## SrBiMn<sub>2</sub>O<sub>6</sub> (space group #107)
r2SCAN+U results
formation enthalpy: -2.1 eV/atom

## SrMg<sub>2</sub>V<sub>2</sub>O<sub>8</sub> (space group #110), temperature: 600 K
DFT-r2SCAN results
lattice thermal conductivity (k<sub>L</sub>): 1.5 W m⁻¹ K⁻¹
monoisotopic lattice thermal conductivity: 1.5 W m⁻¹ K⁻¹
lattice thermal conductivity including grain-boundary scattering (100 nm grains): 1.4 W m⁻¹ K⁻¹
phonon thermal diffusivity: 0.47 mm²/s
constant-volume heat capacity: 3.09 MJ/(m³ K)
heat-capacity-weighted anharmonic phonon linewidth as a percentage of frequency: 5.9

## La<sub>3</sub>Au<sub>2</sub>Si<sub>3</sub> (space group #63)
DFT-r2SCAN results
average Bader charge of La: 1.54 e
average Bader charge of Au: -1.32 e
average Bader charge of Si: -0.66 e

## La<sub>6</sub>N<sub>3</sub>SeS<sub>2</sub> (space group #12), (001) slab, top layer half a layer of Se, then La
DFT-r2SCAN results
mean of the two principal surface stresses (tension positive): 0.6 N/m

## rosiaite (PbSb<sub>2</sub>O<sub>6</sub>), conduction-band electrons
HSE06 + spin-orbit coupling results
thermoelectric power at 600 K and a carrier density of 1e+18 cm⁻³: -470 μV K⁻¹
thermoelectric power at 600 K and a carrier density of 1e+19 cm⁻³: -275 μV K⁻¹
thermoelectric power at 600 K and a carrier density of 1e+20 cm⁻³: -109 μV K⁻¹

## Hf<sub>3</sub>NiAl<sub>3</sub>Si<sub>2</sub> (space group #189)
DFT-r2SCAN results
first-neighbor distance r(Ni–Al): 2.47 Å
first-neighbor distance r(Al–Si): 2.57 Å
first-neighbor distance r(Hf–Ni): 2.63 Å

## Pd4SbP (space group Cmc21)
DFT-r2SCAN results
average Bader volume of Pd: 16.2 Å^3
average Bader volume of Sb: 19.7 Å^3
average Bader volume of P: 13.0 Å^3

## Yb<sub>3</sub>Re<sub>2</sub>O<sub>10</sub> (space group #12)
DFT-r2SCAN results
modulus of the Yb atomic spin moment with SO coupling: 0.57 μB
net spin moment with SOC: 1.70 μB per formula unit

## MgHg<sub>4</sub>Se<sub>5</sub> (space group #156)
r2SCAN+rVV10 results
shear modulus: 12.8 GPa
E: 35.5 GPa
Poisson ratio: 0.39
crystallographic density D<sub>x</sub>: 7.13 g/cc
bulk modulus −V(∂P/∂V): 52.2 GPa
A<sub>U</sub>: 0.32

## face-centered cubic Pt(110) on a tetragonal Zr<sub>5</sub>Te<sub>4</sub>(100) substrate, fit 4
r2SCAN+rVV10 results
interface separation energy: 2.89 J/m²
closest atomic contact across the interface: 2.55 Å
ΔΦ (Pt relative to Zr<sub>5</sub>Te<sub>4</sub>): 2.01 eV

## Mn<sub>3</sub>Pt (space group #194)
r2SCAN, from the optical spectrum results
intraband plasma frequency: 3.63 eV

## ZrF<sub>4</sub> (space group #14), interstitial copper, in the growth limit that most favours this defect
r2SCAN with HSE06 band edges results
remark: further charges may be stable
formation energy E<sub>f</sub> of the defect with charge +3 for a Fermi level at the top of the valence band: -7.98 eV
formation energy E<sub>f</sub> of the defect with charge +2 for a Fermi level at the top of the valence band: -7.20 eV
formation energy E<sub>f</sub> of the defect with charge +1 for a Fermi level at the top of the valence band: -2.98 eV
formation energy E<sub>f</sub> of the defect with charge 0 for a Fermi level at the top of the valence band: 3.49 eV
formation energy E<sub>f</sub> of the defect with charge -1 for a Fermi level at the top of the valence band: 11.52 eV

## Nb<sub>10</sub>Si<sub>6</sub>B (space group #162)
DFT-r2SCAN results
σ<sub>abs</sub>/V for a small spherical nanoparticle in water at λ = 400–700 nm: 13 μm²/μm³
σ<sub>abs</sub>/V for a small spherical nanoparticle in water at λ = 700–1350 nm: 4.4 μm²/μm³

## Y<sub>3</sub>Ga<sub>5</sub>O<sub>12</sub> garnet
DFT (LDA) results
effective isotropic shear modulus μ: 89.6 GPa
orientation-averaged Young's modulus: 231 GPa
ν<sub>iso</sub>: 0.291
second-order elastic constant C<sub>11</sub>: 298 GPa
second-order elastic constant C<sub>12</sub>: 128 GPa
second-order elastic constant C<sub>13</sub>: 128 GPa
expt.: shear modulus 92 GPa (garnet, single crystal, average from measured elastic constants, Brillouin scattering), Young's modulus 235 GPa (garnet, single crystal, average from measured elastic constants, Brillouin scattering), Poisson's ratio 0.28 (garnet, single crystal, average from measured elastic constants, Brillouin scattering), C11 290.3 GPa (ultrasonic velocities), C12 117.3 GPa (ultrasonic velocities)

## SnSe<sub>5</sub> (space group #12)
DFT-HSE06 results
calculated band gap: 0.8 eV

## RbKUS<sub>4</sub> (space group #63)
r2SCAN+rVV10 results
hole effective mass along the b axis: 1.1 mₑ
hole effective mass along the c axis: 1.1 mₑ
hole effective mass along [100]: 1.1 mₑ

## B3PAsSb (space group P3m1)
N12 results
electron band mass: 0.32 mₑ

## LaAgAl (space group #12)
DFT-r2SCAN results
ε<sub>2</sub> at 0.5 eV excluding the intraband (Drude) term: 58
ε<sub>2</sub> at 0.75 eV excluding the intraband (Drude) term: 32
ε<sub>2</sub> at 1 eV excluding the intraband (Drude) term: 29
ε<sub>2</sub> at 1.25 eV excluding the intraband (Drude) term: 26
ε<sub>2</sub> at 1.5 eV excluding the intraband (Drude) term: 21
ε<sub>2</sub> at 2 eV excluding the intraband (Drude) term: 19

## Au2InSn (space group Pmmn), (011) surface, ending in Sn over 2 Au
DFT-r2SCAN results
surface formation energy: 0.8 J/m²

## ordered inverse spinel Mg<sub>2</sub>SnO<sub>4</sub> (space group #91), hole-type charge carriers
r2SCAN + spin-orbit coupling results
(S²σ/τ)_max at T = 300 K: 12 ×10¹⁰ W/(m K² s)
(S²σ/τ)_max at T = 600 K: 19 ×10¹⁰ W/(m K² s)

## Na<sub>2</sub>MnZr<sub>2</sub>Se<sub>6</sub> (space group #12)
r2SCAN+rVV10 results
E<sub>hull</sub>: 10 meV atom⁻¹
cohesive energy per atom: 4.51 eV/atom
crystallographic density D<sub>x</sub>: 4.70 g/cc

## Cu<sub>2</sub>ZnSiSe<sub>2</sub>S<sub>2</sub> (space group #5), aluminum substituting for zinc
DFT-HSE06 results
(+/0) defect level above the top of the valence band: 2.03 eV
(+/0) defect level below the bottom of the conduction band: 0.03 eV

## Mn<sub>3</sub>P<sub>2</sub> (space group #62)
DFT-r2SCAN results
average Bader charge of Mn: 0.82 e
average Bader charge of P: -1.22 e

## PdPt<sub>2</sub>Si<sub>4</sub> (space group #166)
DFT-r2SCAN results
D(E) averaged from about 0.2 eV below to about 0.2 eV above E<sub>F</sub>: 0.304 states/eV per atom

## (NO)(BrF<sub>4</sub>) (space group #108)
DFT-HSE06 results
calculated band gap: 3.3 eV

## (11-20) hexagonal UFe3B2 surface (space group P6/mmm, hexagonal), top layer a half layer of Fe, then UFeB2
DFT-r2SCAN results
sphere-integrated magnetic moment of the topmost iron atoms: 2.55 μB
sphere-integrated magnetic moment of the topmost uranium atoms: 2.21 μB

## kermesite (Sb2OS2) (space group P-1), S on Sb's site, site 2i at 0.01 0.16 0.13, in the growth that favours it most
r2SCAN+rVV10 with HSE06 band edges results
defect formation energy E^f for a mid-gap Fermi level: 2.15 eV

## BaAgScS3 (space group Pnma), La on Ba's site, in the growth that favours it most
r2SCAN with HSE06 band edges results
formation energy E<sub>f</sub> of the defect with charge +1 for a Fermi level at the top of the valence band: 0.19 eV
formation energy E<sub>f</sub> of the defect with charge 0 for a Fermi level at the top of the valence band: 2.03 eV

## CsKS<sub>3</sub> (space group #36)
r2SCAN+rVV10 shifted to the HSE06 gap results
long-wavelength refractive index: 1.98
high-frequency relative permittivity: 3.92
n(589 nm): 2.07
birefringence Δn at long wavelengths: 0.311
double refraction for 589 nm light: 0.372
direct absorption onset at α = 1 μm⁻¹: 2.69 eV

## Ba2As3P3 (space group Cm)
DFT-PBEsol results
K<sub>0</sub>: 43 GPa

## Co<sub>2</sub>VSe<sub>3</sub> (space group #194)
DFT-r2SCAN results
volume: 17 Å³ per atom

## CaZn<sub>3</sub>Sn<sub>4</sub>O<sub>12</sub> (space group #204)
DFT-r2SCAN results
EFG tensor eigenvalue V<sub>zz</sub> for Ca: 0.00 ×10²¹ V/m²
EFG tensor eigenvalue V<sub>zz</sub> for Zn: 17.9 ×10²¹ V/m²
Zn-site field-gradient asymmetry parameter: 0.09
size of the Zn NMR quadrupolar coupling C<sub>Q</sub>: 52.8 MHz
highest pure quadrupole resonance frequency of zinc: 15.8 MHz
EFG tensor eigenvalue V<sub>zz</sub> for Sn: -0.92 ×10²¹ V/m²